At the PBEsol level, tetragonal SnSi5 (No. 119) shows a bulk modulus K of 82 GPa.
At the r2SCAN, for the best-conducting or the mean polarisation level, LiNiSb (F-43m) shows a lowest plasmon energy ħω_p (highest-conductivity or averaged polarization) of 15.42 eV.
According to DD-RSH-CAM, NaBC (P63/mmc) has a calculated DD-RSH-CAM direct–fundamental gap difference E_g,dir − E_g of 0.25 eV.
According to r²SCAN, monoclinic Ti2Ge3O10 (No. 8) has a volume of 9.8 Å3/atom.
At the r2SCAN+D3 level, orthorhombic BiIBr2 (No. 62) shows an electron band mass of 0.67 m0.
In the lab, LiNbO3 (R3c) shows a volume of 10.62 Å³/atom (diffraction). At the r2SCANh level, ferroelectric lithium metaniobate shows a volume of 10.5 Å3/atom.
In the lab, KBr (Fm-3m) shows a volume of 35.94 Å³/atom (diffraction). At the PET-OMAD-S (machine-learned potential) level, rock-salt KBr (Fm-3m) shows a volume of 35.1 Å3/atom.
At the r2SCAN+D4 level, monoclinic C4S6 (No. 14) shows a mass density of 2.07 g/cc and a signed distance to the hull of all other phases (positive above) of 317 meV/atom.
According to r²SCAN, cubic ordered Cs0.75K0.25Br (No. 217) has a mass density of 4.04 g/cc, a signed distance to the hull of all other phases (positive above) of 33 meV/atom and a cohesive energy of 3.01 eV atom⁻¹.
Measurements on PdBiSe (P213) find a density of 9.86 g/cm³ (padmaite, calculated from X-ray cell). At the r²SCAN level, padmaite (PdBiSe) shows a mass density of 9.55 g/cc, a signed distance to the hull of all other phases (positive above) of -25 meV/atom and a cohesive energy of 3.38 eV atom⁻¹.
Measurements on MgAgSb (I-4c2) find a volume of 22.27 Å³/atom (diffraction). According to r²SCAN, half-Heusler magnesium silver antimonide has a volume of 23.9 Å3/atom.
According to PET-OMAD-S (machine-learned potential), LiIrGa2 (Fm-3m) (remark: without LO-TO splitting) has a highest phonon wavenumber at q = 0 (without LO–TO splitting) of 369 cm^-1.
Measurements on PbS (Fm-3m) find a band gap of 0.41 eV (direct). At the PBE level, galena (lead monosulfide) shows a calculated band gap of 0.31 eV.
At the r2SCAN+rVV10 level, trigonal MnYI (No. 164) shows a magnetic moment per atom of 0.00 μB per atom.
At the r2SCAN+rVV10 level, rhombohedral HgAgCl3 (No. 161) shows a shear modulus of 5 GPa and a Young's modulus E of 16 GPa.
At the PBEsol level, SrH2 (Fm-3m) shows an elastic modulus C44 of 25.64 GPa, a ν (Hill average) of 0.225, a longitudinal sound velocity v_l (polycrystalline) of 4.862 km/s, a speed of sound (shear waves, polycrystal) of 2.895 km/s and a Debye temperature from elastic wave velocities of 376.7 K.
According to r2SCAN+rVV10, from the optical spectrum, monoclinic PbTlTe2F2 (No. 11) has an ω_p,intra of 5.69 eV.
According to r2SCAN+U, FeAuF6 (I4/m) has an E_f of -1.80 eV atom⁻¹.
At the r²SCAN level, triclinic Li5O4B (No. 1) shows a mass density of 2.02 g/cc, a signed distance to the hull of all other phases (positive above) of 90 meV/atom and a cohesive energy of 4.74 eV atom⁻¹.
According to r2SCAN+rVV10, orthorhombic Be2K3F7 (No. 20) has a frequency of the lowest-lying optic mode at the zone centre of -24 cm^-1 and a highest Γ-point phonon frequency including LO–TO splitting of 961 cm^-1.
According to r2SCAN+rVV10, rhombohedral AlYCO (No. 166) has an E_f of -1.88 eV atom⁻¹.
According to r2SCAN, with polar phonons by Feynman's polaron, BaCa2P2 (P-3m1) has a m_p* (large electron polaron) of 0.823 m0.
At the r²SCAN level, orthorhombic BiIn5AuAg2 (No. 46) shows a shear modulus of 17 GPa and a Young's modulus E of 47 GPa.
At the r²SCAN level, stillwellite-type LaSiBO5 (No. 144) shows a magnetic moment per atom of 0.00 μB per atom.
Experimentally, ScOBr (Pmmn) has a volume of 20.36 Å³/atom (293 K, diffraction). At the r2SCAN+D4 level, orthorhombic scandium oxide bromide (No. 63) shows a volume of 21.4 Å3/atom.
At the PBEsol+SOC level, PbSnSe2 (R-3m) shows a calculated minimum direct band gap of 0.314 eV.
According to Boltzmann equation in r2SCAN+rVV10, monoclinic HgSr2O2I2 (No. 12) has an average κ_lat (r2SCAN+vdW, 300 K) of 1.85 W m-1 K-1, a smallest principal value of the lattice thermal conductivity tensor at 300 K from the Boltzmann transport equation with r²SCAN of 0.94 W m-1 K-1, a coherence fraction κ_C/(κ_P + κ_C) at 300 K from r2SCAN BTE calculations of 5 %, a mean fractional phonon linewidth at T = 300 K from r²SCAN Boltzmann transport calculations of 2.3 % and a ratio of maximum to minimum directional lattice thermal conductivity at 300 K from the Boltzmann transport equation with the r2SCAN functional of 2.49.
According to r2SCAN+rVV10, tetragonal TcNaAs (No. 129) (remark: the magnetic order is undecided) has a magnetic moment per atom of 0.00 μB per atom.
Measurements on BaZrO3 (cubic, Pm-3m) find a density of 6.26 g/cm³ (theoretical density). According to r2SCAN+rVV10, BaZrO3 (R-3) has a mass density of 5.67 g/cc, a signed distance to the hull of all other phases (positive above) of 142 meV/atom and a cohesive energy of 6.87 eV atom⁻¹.
Experiment gives YBr3 (FeCl3 type, R-3) a density of 3.95 g/cm³. At the r2SCAN+D4 level, hexagonal yttrium tribromide (No. 194) shows a mass density of 1.89 g/cc and a signed distance to the hull of all other phases (positive above) of 130 meV/atom.
According to r²SCAN, tetragonal Al5CuTi2 (No. 123) has a maximum phonon frequency ω_max at the Gamma point (no NAC) of 376 cm^-1, a lowest optical phonon frequency of 143 cm^-1 and a root mean square phonon frequency ω_rms of 265 cm^-1.
According to r²SCAN, orthorhombic MoLuC2 (No. 62) has a mass density of 9.92 g/cc, a signed distance to the hull of all other phases (positive above) of 30 meV/atom, a cohesive energy of 6.70 eV atom⁻¹ and a N(E_F) of 0.36 per eV per atom.